DFT results

## tetragonal SnZnMg$_6$ in #123
r2SCAN meta-GGA results
atomic volume: 21 Å3/atom

## Mg2GaSi in Amm2, -1.5% uniaxial strain along [100]
DFT (PBEsol) results
atomic volume: 19 Å3/atom

## monoclinic Ni$_7$Rh$_3$ in #12, +1% biaxial strain in the (100) plane
DFT (PBEsol) results
atomic volume: 12 Å3/atom

## CrSnO4 in P21/c
r²SCAN+U results
atomic volume: 11 Å3/atom

## triclinic C$_9$H$_{13}$N$_5$O$_6$ in #2
r²SCAN+rVV10 results
atomic volume: 9 Å3/atom

## tetragonal Zn$_2$Cu$_5$Ge in #139
r2SCAN meta-GGA results
atomic volume: 12 Å3/atom

## triclinic C$_{18}$H$_{18}$GeSn in #2
r²SCAN+rVV10 results
atomic volume: 11 Å3/atom

## monoclinic VCr$_2$K$_3$Te$_6$ in #12
r²SCAN+rVV10 results
atomic volume: 29 Å3/atom

## cubic silver telluride in #227
r²SCAN+rVV10 results
atomic volume: 25 Å3/atom
experiment: Ag2Te (P21/c): volume 22.58 Å³/atom (295 K, diffraction)

## rhombohedral Mo$_4$S$_7$Te in #160
PET-MAD-S 1.6 (machine-learned potential) results
atomic volume: 19 Å3/atom

## trigonal TcKRbBr$_6$ in #163
r²SCAN+rVV10 results
atomic volume: 36 Å3/atom

## orthorhombic In$_4$AgBa in #63
DFT (PBEsol) results
atomic volume: 26 Å3/atom

## gamma-TiAl in P4/mmm, +0.5% uniaxial strain along [001]
DFT (PBEsol) results
atomic volume: 16 Å3/atom

## rhombohedral InYSe$_2$ in #160
vdW-DF3-opt2 results
atomic volume: 28 Å3/atom

## CsCl-type PdSc
r2SCAN meta-GGA results
atomic volume: 18 Å3/atom
experiment: volume 17.69 Å³/atom (diffraction)

## cubic NbCdBa$_2$O$_6$ in #225
r2SCAN meta-GGA results
atomic volume: 15 Å3/atom

## cubic Al$_4$N$_3$P in #215, +0.75% biaxial strain in the (001) plane
PET-MAD-S 1.6 (machine-learned potential) results
atomic volume: 13 Å3/atom

## orthorhombic Li$_3$Cl$_2$At in #44
rev-vdW-DF2 results
atomic volume: 25 Å3/atom

## tetragonal MoKCs$_2$BrF$_5$ in #107, -3% biaxial strain in the (001) plane
HSE06 hybrid DFT results
atomic volume: 25 Å3/atom

## Bi12GeO20 in I23
optB88-vdW results
atomic volume: 16 Å3/atom
experiment: volume 15.82 Å³/atom (diffraction)

## orthorhombic TlPd$_5$ in #65
DFT (PBEsol) results
atomic volume: 16 Å3/atom

## rhombohedral Al$_3$Ru$_4$Si in #166
r2SCAN meta-GGA results
atomic volume: 13 Å3/atom

## triclinic C$_9$H$_9$Br$_3$ in #2
r²SCAN+rVV10 results
atomic volume: 12 Å3/atom
experiment: volume 13.02 Å³/atom (150 K, diffraction)

## tetragonal Mn$_4$Ta$_5$P$_4$ in #87
r2SCAN meta-GGA results
atomic volume: 14 Å3/atom

## tetragonal In$_2$PdSrSi in #107
r2SCAN meta-GGA results
atomic volume: 23 Å3/atom

## tetragonal Ta$_2$Ti$_6$O in #139
r2SCAN meta-GGA results
atomic volume: 16 Å3/atom

## CsCl-type GaCo, -0.75% biaxial strain in the (111) plane
DFT (PBEsol) results
atomic volume: 11 Å3/atom
experiment: unstrained GaCo (Pm-3m): volume 11.92 Å³/atom (diffraction)

## cubic Sc$_2$CoSe$_4$ in #227
r²SCAN+rVV10 results
atomic volume: 23 Å3/atom

## monoclinic (CH$_6$N$_3$)(H$_2$AsO$_4$) in #14
HSE06+D3 results
atomic volume: 9 Å3/atom
experiment: volume 9.58 Å³/atom (295 K, diffraction)

## tetragonal AlPt$_6$Ni$_2$ in #136
r2SCAN meta-GGA results
atomic volume: 14 Å3/atom

## monoclinic TeAsI in #11
rev-vdW-DF2 results
atomic volume: 33 Å3/atom

## orthorhombic carbon disulfide in #62
HSE06+D3 results
atomic volume: 30 Å3/atom